PdCoO<sub>2</sub>(01-12)/CaMg<sub>2</sub>N<sub>2</sub>(0001) interface
functional: r2SCAN+rVV10
remark: this method failed a lab check: work of separation
work of separation W<sub>sep</sub>: 1.50 J/m2

Rb4OsO4 in C2/m
functional: PBEsol+SOC
largest single-site spin moment (m<sub>max</sub>): 1.181 μ_B
largest magnitude of the atomic orbital moment μ<sub>L</sub>: 0.113 μ_B

TmAgSn in P6<sub>3</sub>mc, p-type carriers
functional: r2SCAN + spin-orbit coupling
remark: The undoped crystal's own electrons and holes change the coefficient by 10 μV/K or more up to 10²⁰ per cm³ at 300 K, up to 10²¹ at 600 K and up to 10²¹ at 900 K, and the second set's often at heavier doping and lower temperature too. Those values, of which some even have their sign reversed, hang on the overlap, and on giving electrons and holes the same relaxation time. r2SCAN can close a real gap. In the DFT code and without spin-orbit coupling, HSE06 gives these bands no gap
maximum PF/τ at 300 K: 0.18 ×10¹⁰ W/(m K² s)
maximum PF/τ at 600 K: 0.43 ×10¹⁰ W/(m K² s)
maximum PF/τ at 900 K: 0.83 ×10¹⁰ W/(m K² s)

chalcopyrite silver gallium selenide in I-42d
functional: GGA-PBEsol
elastic stiffness constant C<sub>44</sub>: 23.40 GPa
highest Gamma-point phonon wavenumber of the calculated cell: 235.7 cm-1
Poisson's ratio (Voigt–Reuss–Hill average): 0.361
aggregate compressional wave velocity V<sub>P</sub>: 3.855 km s⁻¹
shear sound speed (polycrystalline): 1.800 km s⁻¹
θ<sub>D</sub>^el: 208.2 K
experiment: C44 21.2 GPa (inelastic neutron scattering), Debye temperature 156 K (chalcopyrite)

TaAg<sub>2</sub>Cu<sub>3</sub> in P4mm
functional: r²SCAN
ρ<sub>calc</sub>: 11.23 g/cm³
mean nearest-neighbour distance: 2.624 Å
a-axis length: 2.802 Å
unit cell dimension c: 11.06 Å
average nearest-neighbor distance at the 12-coordinate Cu site: 2.684 Å

NpOsPN in P4/nmm
functional: r²SCAN
bare intraband plasma frequency ħω_p: 2.70 eV
minimum unscreened plasma energy over polarizations: 1.71 eV
energy of the lowest-lying plasmon: 19.23 eV
α<sub>s</sub> (opaque sample): 55 %
fraction of daylight transmitted by a 10-nm-thick film: 36 %
hyperbolic bandwidth: 0.00 eV

SrCo<sub>2</sub>N<sub>2</sub> in I4/mcm
functional: r²SCAN
a-axis length: 6.000 Å
unit cell dimension c: 8.312 Å
ρ<sub>calc</sub>: 5.183 g/cm³
mean nearest-neighbour distance: 1.993 Å
minimum interatomic distance: 1.726 Å

RuBr<sub>3</sub> (ruthenium(III) bromide) in P6<sub>3</sub>/mcm
functional: r2SCAN+rVV10
mean Bader atomic volume of ruthenium: 14.0 Å³
mean Bader atomic volume of bromine: 30.0 Å³